Simulation summary

Sr4FeRh2O9 (P321); r2SCAN+U; mean Bader basin volume (Sr) 16.2 Å³; mean Bader basin volume (Fe) 9.1 Å³; mean Bader basin volume (Rh) 10.9 Å³; mean Bader basin volume (O) 13.2 Å³
Ra₂Cu₃O₄Br₂ (I4/mmm); r2SCAN+U; energy above hull 0.0 meV/atom; density 5.92 g/cm³; formation energy with spin-orbit coupling -1.645 eV/atom
TlNbOBr4 (C2); r2SCAN+rVV10 and r2SCAN; elastic constant (C11) 27.3 GPa; elastic constant (C12) 9.7 GPa; elastic constant (C13) 9.2 GPa; elastic constant (C22) 67.8 GPa; elastic constant (C23) 15.9 GPa; elastic constant (C33) 45.8 GPa
Sc5HfPd4 (P4/mmm); DFT-r2SCAN; states at Fermi level with spin-orbit coupling 0.71 per eV per atom
Ba2OSe (Pmn21); r2SCAN+rVV10; elastic constant (C11) 88.5 GPa; elastic constant (C12) 32.1 GPa; elastic constant (C13) 28.1 GPa; elastic constant (C22) 80.8 GPa; elastic constant (C23) 37.7 GPa; elastic constant (C33) 73.7 GPa
C17H19NO2 (P21); DFT-HSE06; computed least direct gap 3.80 eV; computed band gap with spin-orbit coupling 3.78 eV
Sr4As2O (P21/m); r2SCAN+rVV10; energy above hull 124 meV/atom; cohesive energy 4.15 eV/atom; density 4.16 g/cm³
Pb₃Te₂Br₂ (R-3m); vdW-DF-cx; volume 34.4 Å³ per atom
YTi₂Co₉ (R-3m); r2SCAN+SOC; orbital moments (spins along c, Y) -0.020 μB; orbital moments (spins along c, Ti) -0.027 μB; orbital moments (spins along a, Y) -0.010 μB; orbital moments (spins along a, Ti) -0.032 μB
MgTaRuIr (F-43m); DFT-PBEsol (remark: without LO-TO splitting); highest zone-center phonon frequency 336 cm⁻¹
Zr₂InN (P6₃/mmc), (10-11) surface plane; DFT (LDA); surface energy 1.86 J/m²
K₃Li₂CdF₉ (P-3m1); DFT-HSE06; sizes of the largest moments within atomic spheres (Cd) 0.32 μB; sizes of the largest moments within atomic spheres (F) 0.23 μB
Li₄Ni₂OF₇ (Cm); r2SCAN+U; energy above hull 81 meV/atom; density 3.44 g/cm³
rutile tin dioxide (P4₂/mnm), +0.8% axial strain in the [110] direction; DFT-PBEsol; lowest optical phonon at the zone centre (negative if imaginary) 107.8 cm⁻¹
Na₃RhO₄ (P2/c); DFT-r2SCAN; volume 11.5 Å³ per atom
Ca(SCN)₂·4H₂O (P3₂21); r2SCAN and r2SCAN+rVV10 (remark: signs depend on the cell's orientation); electrons' part of the Pockels coefficient (r11) -0.15 pm/V; electrons' part of the Pockels coefficient (r41) 0.00 pm/V
Bi₂MgO₄ (C2/m), Pb-on-Bi substitution, under the most favorable growth conditions for the defect; r2SCAN with HSE06 band edges; formation energy with Fermi level at valence band top (charge 0) 1.07 eV; formation energy with Fermi level at valence band top (charge -1) 2.15 eV
CuLi (Pm-3m); HSE12s+SOC (remark: doubtful); mean Fermi velocity 10.89 10⁵ m/s
ordered Al₀.₂₅In₀.₇₅O (Amm2); DFT-PBEsol (remark: doubtful); static dielectric constant 10.5
CrFeAs (P-62m); DFT-r2SCAN; computed band gap 0.00 eV [measured: band gap 0 eV (metallic, no gap)]
perovskite bismuth indate (Pna2₁), valence-band holes; HSE06+SOC; Seebeck coefficient at 300 K (doping 1e+18 per cm³) 765 μV/K; Seebeck coefficient at 300 K (doping 1e+19 per cm³) 567 μV/K; Seebeck coefficient at 300 K (doping 1e+20 per cm³) 369 μV/K; Seebeck coefficient at 300 K (doping 1e+21 per cm³) 177 μV/K
silicon phosphorus oxide glass (P/(Si+P) = 0.12); r2SCAN+rVV10 (remark: a learned potential made the glass); density 2.321 g/cm³; Young's modulus 68.845 GPa; mean coordination of the cations 4.010; mean bond length 1.611 Å; formation energy -2.878 eV/atom
Y₃ZnAl₂ (P4/mmm); DFT-r2SCAN; shear modulus 42.6 GPa; Young's modulus 105 GPa; Poisson ratio 0.23; density 4.61 g/cm³; hydrostatic bulk modulus 66.1 GPa; universal anisotropy index 1.7
Mg6TiO8 (Fm-3m), Nb on Ti's site; r2SCAN with HSE06 band edges (remark: further charges may be stable); unpaired electrons (charge +1) 0.00; unpaired electrons (charge 0) 1